As measured, AgAlSe2 (chalcopyrite, I-42d) has a band gap of 2.55 eV. According to HSE03, trigonal silver aluminium diselenide in P3m1, No. 156 has a calculated minimum vertical band gap of 1.811 eV.
At the GW (G0W0@r2SCAN) level, monoclinic tellurium disulfide in C2, No. 5 ((100) biaxial strain, ε = +1.2%) shows a calculated minimum vertical band gap of 2.124 eV.
According to HSE06, orthorhombic Ca2GeAs2 in Cmc2_1, No. 36 (with the lattice vectors of Ca2GeP2) has a calculated minimum vertical band gap of 1.043 eV.
When ZnSnP2 (I-42d) is measured, the band gap is 1.66 eV (298 K, direct). According to HSE03, chalcopyrite zinc tin diphosphide has a calculated minimum vertical band gap of 1.520 eV.
According to evGW0@r2SCAN, orthorhombic GaAlPAs in Pmm2, No. 25 (at 1.5 GPa) has a calculated minimum vertical band gap of 2.215 eV.
According to HSE12s, triclinic Pb2Cd2SnSe5 in P-1, No. 2 (at 2 GPa) has a calculated minimum vertical band gap of 1.376 eV.
According to B3LYP, cubic NSe2 in Im-3, No. 204 has a calculated minimum vertical band gap of 1.157 eV.
According to HSE06, orthorhombic Zn2CuGaSe4 in Amm2, No. 38 has a calculated minimum vertical band gap of 0.188 eV.
According to TASK, AgCuAl2O4 in P-6m2 (-3.6% biaxial strain in the (0001) plane, other dimensions held) has a calculated minimum vertical band gap of 2.604 eV.
At the r2SCAN level, tetragonal RbNaS in P4/nmm, No. 129 (ε_[001] = -0.5%, uniaxial) shows a calculated minimum vertical band gap of 3.054 eV.
At the HSE06 level, trigonal BaMgAg2V2O8 in P-3, No. 147 shows a calculated minimum vertical band gap of 4.660 eV.
As measured, unstrained Si3N4 (cubic spinel, Fd-3m) has a band gap of 4.8 eV (powder, soft X-ray absorption and emission spectroscopy). According to HSE06, beta-trisilicon tetranitride (-2.25% strain along the [11-20] axis, no transverse cell relaxation) has a calculated minimum vertical band gap of 5.998 eV.